First-principles data

1. rock-salt GaN: r2SCANh (remark: without LO-TO splitting) highest-frequency Γ mode without LO–TO splitting 262 cm^-1 [measured: GaN (F-43m): highest zone-centre phonon = 552 cm⁻¹]
2. CuAgB$_{2}$S$_{4}$ in I$\bar{4}$: HSE06 wavenumber of the lowest-lying optical phonon at the Brillouin zone centre (negative if imaginary) 65.57 cm^-1
3. ZnTe in P6$_{3}$mc, V$_\text{Zn}$ center, 2b site (1/3, 2/3, 0.12): r2SCAN+rVV10 with HSE06 band edges (remark: further charges may be stable) number of unpaired electrons (q = -1) 1, number of unpaired electrons (q = -2) 0.00
4. RhSbSe in Pca2$_{1}$: r²SCAN Se 4p orbital occupancy per atom 4.4, VBM-referenced center of mass of the occupied Se 4p partial DOS -3.46 eV
5. MgMnB$_{4}$ in Pbam, nonmagnetic calculation: HSE06 density 3.99 g/cm³
6. Ca$_{7}$NbSi$_{2}$N$_{9}$ in P2$_{1}$/m: r²SCAN Frohlich constant for electrons 2.12, electron-polaron binding energy E$_{b}$ 120 meV, electron polaron effective mass 1.2 m_0, hole–LO-phonon Fröhlich coupling α$_{h}$ 2.84, h⁺ polaron binding energy 164 meV, average longitudinal optical (LO) phonon energy 54 meV
7. Ho$_{3}$GaO$_{6}$ in Cmc2$_{1}$: r²SCAN Frohlich constant for electrons 1.78, electron-polaron binding energy E$_{b}$ 121 meV, electron polaron effective mass 0.62 m_0, hole–LO-phonon Fröhlich coupling α$_{h}$ 4.58, h⁺ polaron binding energy 325 meV, average longitudinal optical (LO) phonon energy 66 meV
8. Pb2Hg2ZnS5 in I-4m2: HSE06 theoretical bandgap 1.40 eV
9. HfPdPt$_{6}$ in P4/mmm: r²SCAN DOS at the Fermi level 0.85 per eV per atom
10. MgTiAgAu in F$\bar{4}$3m: r²SCAN total DOS at the Fermi energy calculated with SOC 0.58 per eV per atom
11. C8H20Br2CoO6 in P-1: r2SCAN+rVV10 m(Co) 2.55 μ_B, m(Br) 0.04 μ_B
12. Sr3GeO4(O2) in Cmc21: r2SCAN+rVV10 ΔH$_{f}$ -2.55 eV/atom
13. Ti4CN3 in Amm2: HSE06 DOS near E$_{F}$ (about ±0.2 eV) 0.246 states/eV per atom, spin polarisation in the vicinity of the Fermi level 16.14 %, maximum local spin moment 0.421 μ_B
14. quadruple perovskite LaCu$_{3}$Mn$_{4}$O$_{12}$: r2SCAN+U d ln M/d ln V 0.79, K 211 GPa
15. Sc$_{3}$SiS$_{2}$ in Immm, (001) face, terminated by ScS over ScSi: r²SCAN directionally averaged tensile surface stress 0.5 N/m
16. Heusler UNi$_{2}$In: r²SCAN absolute local spin moment on U including SOC 1.69 μ_B
17. NaCl-type CaTe, conduction-band electrons: HSE06 + spin-orbit coupling (S²σ/τ)_max at room temperature 10 ×10¹⁰ W/(m K² s), (S²σ/τ)_max at T = 600 K 28 ×10¹⁰ W/(m K² s), (S²σ/τ)_max at T = 900 K 50 ×10¹⁰ W/(m K² s)
18. CsBiZn$_{2}$Cl$_{8}$ in R$\bar{3}$: r2SCAN+rVV10 energy spacing of the two uppermost valence bands 0.00 eV
19. NiGa$_{2}$Se$_{4}$ in P$\bar{3}$m1: r2SCAN+rVV10 avg. on-site spring constant k of Ni 103 N/m, avg. on-site spring constant k of Ga 156 N/m, avg. on-site spring constant k of Se 135 N/m
20. RuNb$_{2}$O$_{6}$ in P321: r²SCAN V/N 11.1 A^3/atom
21. ordered Mg$_{0.5}$Zn$_{0.5}$Se in P$\bar{4}$m2: GW (G₀W₀@r2SCAN) theoretical bandgap 3.58 eV
22. CdGaCrO4 in Imma: r2SCAN+U Néel temperature 26 K, mean-field critical temperature 47 K, Weiss constant θ 24 K, magnon bandwidth 15 meV, maximum magnon velocity 1.6 km s⁻¹, minimum spin-wave velocity 0.87 km s⁻¹
23. ordered In$_{0.75}$Al$_{0.25}$Sb in I$\bar{4}$2m: r²SCAN V/N 33.6 A^3/atom
24. PbCdMn$_{2}$F$_{8}$ in Cmmm: r2SCAN+U electron m* (∥ c) 0.74 m_0, electron effective mass along the a axis 0.80 m_0, electron effective mass along the b axis 0.86 m_0